Q: What does DFT-PBEsol give for intermetallic NiRu (P4/mmm) (remark: without LO-TO splitting)?
A: The highest Γ-point phonon frequency is 242 cm^-1.

Task: estimate the DFT-PBEsol result for CsInCl4 (P42/nmc).
Answer: calculated direct band gap 3.744 eV

Task: estimate the DFT (r2SCAN) result for Ra3SiO5 (I4/mcm).
Answer: volumetric mass density 8.01 g/cm3, signed distance to the hull of all other phases (positive above) -3 meV per atom and E_coh 5.61 eV/atom

Q: What does GFN1-xTB (tight binding) give for Ir ([001], [110] shear strain component = +5.4%)?
A: The strain energy is 18.90 meV per atom and the shear stress σs is 6.643 GPa.

Q: What does DFT (r2SCAN) give for UGa2 (P6/mmm)?
A: The mean atomic volume is 21.3 Å³/atom.
In the lab, UGa2 (P6/mmm) shows a volume of 20.52 Å³/atom (diffraction).

Task: estimate the DFT-PBE result for cubic FeGe.
Answer: maximum atomic magnetic moment μ_max 1.15 μ_B, Js 0.48 T, absolute spin polarisation at the Fermi level 81 % and energy of the lowest non-ferromagnetic order relative to the ferromagnetic state 17 meV per magnetic atom
As measured, it has an ordered moment of 1 μB (for Fe) and a saturation moment per atom of 0.5 μB (cubic B20).

Q: What does DFT (r2SCAN) give for Au (Fm-3m)?
A: The mean atomic volume is 17.5 Å³/atom.
In experiments on Au (Fm-3m), the volume is 16.88 Å³/atom (293 K, diffraction).

Q: What does r²SCAN+D4 give for hafnium telluride (HfTe) (P-6m2)?
A: The magnetic moment per atom is 0.00 μ_B/atom.

Q: What does DFT (r2SCAN) give for lutetium iridium oxide (Lu2IrO6) (P312)?
A: The volumetric mass density is 9.19 g/cm3 and the E_coh is 6.06 eV/atom.

Task: estimate the r²SCAN+rVV10 result for the (001) surface of NaTh4Ni4 (Pmmn).
Answer: E_surf 0.28 J/m²

Task: estimate the r²SCAN+rVV10 result for yttrium gallium germanide (YGaGe) (I4_1md).
Answer: volumetric mass density 6.29 g/cm3, signed distance to the hull of all other phases (positive above) 28 meV per atom, E_coh 4.54 eV/atom and density of states at the Fermi level 0.22 per eV per atom

Q: What does r²SCAN+rVV10 give for SbCl3 (P6_3/m)?
A: The E_f is -0.97 eV/atom.
When SbCl3 (Pnma) is measured, the formation enthalpy is -382.2 kJ/mol (298.15 K).

Q: What does time-dependent LDA give for lithium aluminum sulfide (LiAlS2) (I-42d)?
A: The main EELS peak energy (TDDFT) is 17.7 eV.

Q: What does DFT-PBEsol give for β1-NiZn (P4/mmm)?
A: The lowest zone-centre optic mode frequency (negative when imaginary) is 224.6 cm^-1, the ab-plane electron-phonon resistivity at 300 K is 4.908 μΩ cm, the c-axis electron-phonon resistivity at 300 K is 2.485 μΩ cm, the EPC constant λ is 0.122 and the electronic mean free path ℓ at 300 K is 27.50 nm.

Task: estimate the DFT-PBEsol result for 2H-LiNbS2 ([0001] axis strained uniaxially by -1.5%).
Answer: lowest zone-centre optic mode frequency (negative when imaginary) 65.53 cm^-1, average lattice thermal conductivity at 300 K 16.20 W/m·K, κL perpendicular to c at 300 K 21.77 W/m·K and average lattice thermal conductivity of the isotopically pure crystal at 300 K 16.51 W/m·K

Task: estimate the DFT (r2SCAN) result for CsMg(N3)3 (R-3).
Answer: volumetric mass density 2.29 g/cm3, signed distance to the hull of all other phases (positive above) 149 meV per atom and E_coh 4.20 eV/atom